compound	space group	experiment	theory	calculated band gap [eV]
BiSnCl5	P63/m	-	r2SCAN+rVV10	2.29
Ca2PF	R-3m	-	HSE	1.96
chalcopyrite CuBS2	-	optical gap 3.61 eV (at an unstated temperature, by diffuse reflectance, on a powder)	r²SCAN	1.95
Au4Ag4Pb	I4/mmm	-	vdW-DF-cx	0.00